Simulation summary

vdW-DF3-opt2 predicts that sylvanite AuAgTe$_{4}$ has a density of 8.08 g/cm³, an energy above competing phases of -12 meV/atom and a states at Fermi level of 0.15 per eV per atom. In the lab, it shows a density of 8.17 g/cm³ (sylvanite, calculated from lattice constants, X-ray cell). HSE06 predicts that Ga$_{3}$Zn$_{2}$Cu$_{3}$S$_{8}$ (P222) has a calculated least direct gap of 2.04 eV. PBE gives K2TiS3 (Cmc21) a density of 2.25 g/cm³ and a cohesive energy of 4.09 eV/atom. HSE06 gives BiNbO$_{4}$ (bismuth niobate) (C2/c) a calculated least direct gap of 3.76 eV. Experiment gives BiNbO4 (P-1) an optical gap of 3.36 eV (at an unstated temperature, by diffuse reflectance, on a polycrystal). LDA gives AlYN$_{2}$ (P3m1) a hole mass (harmonic mean over directions) of 1.716 m_e. HSE06 predicts that Pr$_{2}$O$_{2}$Te (praseodymium oxytelluride) (I4/mmm) (remark: 4f levels left out) has a calculated least direct gap of 2.99 eV. PBE predicts that TiNbCl6 (Fdd2) has a magnetic moment of 0.38 μB/atom. r²SCAN gives BiPdSb (P2$_{1}$3) a magnetic moment of 0.00 μB/atom. r2SCAN with the coupling to phonons gives KW2O6 (Fm-3m) a Sommerfeld coefficient γ in r2SCAN of 3.99 mJ/(mol K²). r²SCAN predicts that CuNi$_{3}$ (R$\bar{3}$m) has a density of 9.28 g/cm³, an energy above competing phases of 26 meV/atom, a cohesive energy of 4.44 eV/atom and a states at Fermi level of 1.02 per eV per atom. r2SCAN+rVV10 gives Li3Ag9Au4Te8 (R3) a formation energy of -0.27 eV/atom. VASP (PBEsol) predicts that Ga-doped SiGe (47% Ge, [Ga] = 10^20.18 cm⁻³) grown at 900 °C has a log10 of the holes per cm³ of 20.18, an acceptor level of 0.0229 eV, a log10 of the solubility per cm³ of 20.65 and a supersaturation of -0.241 eV. r2SCAN+U fit to orders predicts that Mn$_{2}$CoO$_{6}$ (P4$_{2}$/mnm) (transition: Curie) has a Curie-Weiss temperature by the fit to orders of -212 K. r²SCAN gives AgTlTe (F$\bar{4}$3m) an electronic permittivity of 19.02, a lowest optical vibration at Γ of 61 cm⁻¹, a highest vibration at Γ, with the longitudinal shift of 94 cm⁻¹ and a mean frequency of the polar vibrations of 61 cm⁻¹. r2SCAN+rVV10 gives AgCsCl$_{2}$ (Cmcm) a magnetic moment of 0.00 μB/atom. PBE predicts that ZrHf$_{5}$N$_{6}$ (P$\bar{6}$2m) (+2.25% uniaxial strain parallel to [0001]) has a calculated band gap of 0.00 eV. G0W0 from HSE06 (with r2SCAN's spin-orbit coupling added) predicts that Cd$_{2}$Bi$_{4}$O$_{7}$I$_{2}$ (P2$_{1}$) (start: HSE06) has a least direct gap by G0W0 from HSE06 with spin-orbit coupling of 3.28 eV and an excess of the least direct gap over the band gap by G0W0 from HSE06 with spin-orbit coupling of 0.00 eV. optB86b-vdW gives A7 phosphorus a magnetic moment of 0.00 μB/atom. PBEsol gives rocksalt hafnium nitride a lattice constant a of 4.497 Å, a density of 14.06 g/cm³, a mean distance to the nearest neighbour of 2.248 Å and a mean distance from N to its 6 nearest neighbours of 2.248 Å. As measured, HfN (Fm-3m) has a = 4.525 Å and a density of 14 g/cm³. LDA predicts that hexagonal GaInO$_{3}$ (P6$_{3}$/mmc) (pressure: 6 GPa) has a volume of 11.1 Å³/atom. In the lab, GaInO3 (P63/mmc) at ambient pressure shows a volume of 11.42 Å³/atom (diffraction). r²SCAN predicts that fluorite cadmium fluoride (+2.4% (001) biaxial strain) has an energy relative to the unstrained cell of 8.601 meV/atom and a mean in-plane stress, positive in tension of 4.715 GPa. r2SCAN+rVV10 predicts that MoNbSrBaO$_{6}$ (I$\bar{4}$) has a calculated band gap of 0.00 eV. r²SCAN gives NaGeVO$_{5}$ (Cc) a volume of 11.9 Å³/atom. PBEsol gives CoCaSi$_{2}$ (Cmcm) a density of 3.96 g/cm³ and a states at Fermi level of 0.57 per eV per atom. r²SCAN predicts that TcOsB2 (P-6m2) has a volume of 10.3 Å³/atom. r²SCAN predicts that RbNi3Pt2Al4 (R-3m) has a density of 7.38 g/cm³, an energy above competing phases of 144 meV/atom, a cohesive energy of 4.63 eV/atom and a states at Fermi level of 0.43 per eV per atom. PBEsol gives SmMnCoSi2 (I-4m2) a shear modulus of 71 GPa and a Young's modulus of 183 GPa. PBEsol predicts that rutile ZnF2 (P42/mnm) has a lattice constant a of 4.711 Å, a lattice constant c of 3.133 Å, a density of 4.938 g/cm³ and a mean distance to the nearest neighbour of 2.023 Å. Experimentally, it has a = 4.703, c = 3.134 Å (rutile) and a density of 4.9 g/cm³ (tetragonal). PBEsol predicts that ordered Sc$_{0.5}$In$_{0.5}$N (P$\bar{4}$m2) has a formation energy of -0.88 eV/atom. r2SCAN+rVV10 predicts that Cu$_{3}$Rb$_{3}$P$_{2}$ (R$\bar{3}$m) has a volume of 25.0 Å³/atom. a learned potential, which relaxed it where DFT didn't predicts that B<sub>2</sub>C<sub>2</sub>LiSc (P-6m2) has a volume, as a learned potential alone relaxes it of 8.24 Å³ per atom, a formation energy, as a learned potential alone relaxes it of -0.522 eV per atom and an energy above rivals, as a learned potential alone relaxes it of 57 meV per atom. r²SCAN gives ZrMoSi (P-62m) a density of 7.07 g/cm³, an energy above competing phases of 93 meV/atom, a cohesive energy of 6.00 eV/atom and a states at Fermi level of 0.79 per eV per atom.